DFT results

r2SCAN+rVV10 run on P4/nmm SrTiN2(001)/P63/mmc MoS2(0001) interface finished: work of separation = 0.61 J/m², shortest distance across = 3.19 Å, interface dipole = -2.02 eV
r2SCAN+rVV10 shifted to the HSE06 gap run on monoclinic GaTlS2 finished: refractive index at long wavelengths = 2.54, electronic permittivity = 6.47, refractive index at 589 nm = 2.72, birefringence at long wavelengths = 0.090, birefringence at 589 nm = 0.117, onset of direct absorption at 1 per μm = 2.97 eV; vs lab value: refractive index = 2.65 (at 700 nm, in the basal plane, 300 K, reflection and transmission), electronic permittivity = 6.35 (in the basal plane, 300 K, Wemple-DiDomenico fit to the visible and near-infrared index)
r2SCAN with HSE06 band edges run on ZnAgPS4 (Pna21), V(Ag) (remark: further charges may be stable) finished: unpaired electrons (charge +1) = 0.00, unpaired electrons (charge 0) = 1, unpaired electrons (charge -1) = 0.00
DFT-r2SCAN run on Pd3IrY2Ge4 (P4mm) finished: width of hyperbolic range = 0.00 eV, mean interband ε2 from 800 to 2500 nm = 38